{"formula": "HfBaSe3", "sg": "#62", "xc": "r²SCAN+rVV10", "density [g/cm³]": 6.65, "energy above competing phases [meV/atom]": 30, "cohesive energy [eV/atom]": 5.32}
{"formula": "SrAgAu4", "sg": "F-43m", "xc": "r²SCAN with the coupling to phonons", "Sommerfeld coefficient γ in r2SCAN [mJ/(mol K²)]": 5.44}
{"formula": "ReVLa2O6", "sg": "#14", "xc": "DFT-r2SCAN", "largest atomic moment [μB]": 1.88, "magnetisation [T]": 0.00, "lead of parallel spins over the best other order [meV per magnetic atom]": -260.2}
{"formula": "cubic scandium nitride", "xc": "PBEsol+SOC", "density of states within about 0.4 eV of the Fermi level [states/eV per atom]": 0.042}
{"formula": "ZrUCs2O6", "sg": "#225", "xc": "DFT (LDA)", "remark": "without LO-TO splitting", "top optical phonon [cm⁻¹]": 757}
{"formula": "Co3Ta", "sg": "#166", "xc": "DFT-PBE", "net moment [μB per atom]": 0.0}
{"formula": "TiTaCN", "sg": "P4/mmm", "xc": "PET-OMAD-S (machine-learned potential)", "energy of formation [eV per atom]": -1.3}
{"formula": "V2Y2O7", "sg": "#227", "xc": "DFT-r2SCAN", "density [g/cm³]": 5.21, "cohesive energy [eV/atom]": 6.65}
{"formula": "Sc4Mg3Cu2", "sg": "I4/mmm", "case": "no spin", "xc": "DFT-r2SCAN", "volume [Å³ per atom]": 20}
{"formula": "LiLa3As2Te3", "sg": "P63/mcm", "xc": "DFT-PBE", "density [g/cm³]": 6.59, "energy above competing phases [meV/atom]": 76, "cohesive energy [eV/atom]": 4.38, "states at Fermi level [per eV per atom]": 0.20}
{"formula": "Ga2Te5", "sg": "I4/m", "xc": "r²SCAN+rVV10", "energy of formation [eV per atom]": -0.3}
{"formula": "AgMo3", "sg": "P4/mmm", "xc": "DFT-PBEsol", "volume [Å³ per atom]": 16}
{"formula": "Bi4SI2", "sg": "#12", "xc": "r²SCAN+D4", "volume [Å³ per atom]": 37}
{"formula": "Li2Ni5FeO8", "sg": "Cmmm", "xc": "r²SCAN+U", "harmonic heat capacity per volume at 298 K by r2SCAN+U [MJ/(m³·K)]": 3.73}
{"formula": "Li", "sg": "Fm-3m", "xc": "WC", "volume [Å³ per atom]": 20, "observed": "volume = 21.35 Å³/atom (diffraction)"}
{"formula": "GdCuGa3", "sg": "I4mm", "xc": "DFT-r2SCAN", "remark": "the magnetic order is undecided", "largest atomic moment [μB]": 7.09, "magnetisation [T]": 0.93, "size of the spin polarisation at Fermi level [%]": 15, "lead of parallel spins over the best other order [meV per magnetic atom]": 1}
{"formula": "Sn3MgO4", "sg": "#38", "xc": "PBE+D3(BJ)", "hole mass (harmonic mean over directions) [m_e]": 0.851}
{"formula": "sodium oxide (Na2O)", "sg": "#225", "xc": "DFT-PBEsol", "lattice constant a [Å]": 5.540, "density [g/cm³]": 2.421, "mean distance to the nearest neighbour [Å]": 2.399, "shortest distance from Na to its first shell of neighbours [Å]": 2.399, "longest distance from Na to its first shell of neighbours [Å]": 2.399, "observed": "a = 5.55 Å (fluorite, X-ray diffraction), density = 2.395 g/cm³"}
{"formula": "MnNi2O4", "sg": "#74", "xc": "DFT-r2SCAN", "volume [Å³ per atom]": 10}
{"formula": "Be4MnSc", "sg": "#216", "xc": "DFT-r2SCAN", "density [g/cm³]": 3.45, "energy above competing phases [meV/atom]": 35, "cohesive energy [eV/atom]": 3.91, "states at Fermi level [per eV per atom]": 0.60}
{"formula": "ordered Zr0.5Ti0.5Co", "sg": "#225", "case": "no spin", "xc": "DFT-r2SCAN", "density [g/cm³]": 7.43, "cohesive energy [eV/atom]": 5.10, "states at Fermi level [per eV per atom]": 1.30}
{"formula": "Ga5InTe6", "sg": "#8", "case": "two-dimensional crystal, 2 layers", "xc": "r²SCAN+D3(BJ)", "cleavage energy [J/m²]": 0.3}
{"formula": "BiBeF5", "sg": "P1", "xc": "r²SCAN, of the electrons alone, at long wavelengths", "birefringence": 0.080, "refractive index": 1.623}
{"formula": "AuLi3Te2", "sg": "#72", "xc": "DFT-HSE06", "net moment [μB per atom]": 0.0}
{"formula": "Be2PtLi", "sg": "#225", "xc": "DFT-r2SCAN", "logarithmic mean energy of the phonons that couple in r2SCAN [meV]": 20.2, "London penetration depth without defects in r2SCAN [nm]": 29, "coherence length without defects in r2SCAN [nm]": 239, "spread of the superconducting gap over the Fermi surface in r2SCAN [%]": 33, "product of λ and the phonons' mean square energy in r2SCAN [meV²]": 698}
{"formula": "ZnAl2S4", "case": "sheet, two layers, parallel, S over Al", "xc": "PBE+D3(BJ)", "density of states within about 0.2 eV of the Fermi level [states/eV per atom]": 0.108, "binding energy of the two layers [J/m²]": 0.747}
{"formula": "tungsten trioxide (WO3)", "sg": "#157", "xc": "DFT-r2SCAN", "energy of formation [eV per atom]": -2.3, "observed": "WO3 (P21/c): formation enthalpy = -200.84 kcal/mol (298 K, yellow form)"}
{"formula": "anti-CdCl2-type Cs2O", "sg": "R-3m", "xc": "vdW-DF3-opt2", "density [g/cm³]": 4.83, "observed": "density = 4.65 g/cm³ (hexagonal, 298 K)"}
{"formula": "Na6Li4Cr5F24", "sg": "I41/a", "xc": "r²SCAN+U", "density [g/cm³]": 3.34, "energy above competing phases [meV/atom]": 25}
{"formula": "Ti2AcSrO6", "sg": "#225", "xc": "r²SCAN+U", "shear modulus [GPa]": 100, "Young's modulus [GPa]": 255}
{"formula": "L12 HfPt3", "sg": "Pm-3m", "xc": "DFT-PBE", "density [g/cm³]": 19.29, "energy above competing phases [meV/atom]": -137, "cohesive energy [eV/atom]": 6.83, "states at Fermi level [per eV per atom]": 0.05}
{"formula": "Zn3Li2O4", "sg": "#25", "xc": "a calculation of effective masses (r²SCAN on HSE06's structure, without spin-orbit coupling)", "hole mass in the lightest direction [mₑ]": 1.31, "hole mass in the heaviest direction [mₑ]": 5.70, "holes' distance to the next band at their edge [eV]": 0.02, "electrons' least distance to the next band, among the states near their edge [eV]": 3.50, "holes' least distance to the next band, among the states near their edge [eV]": 0.02}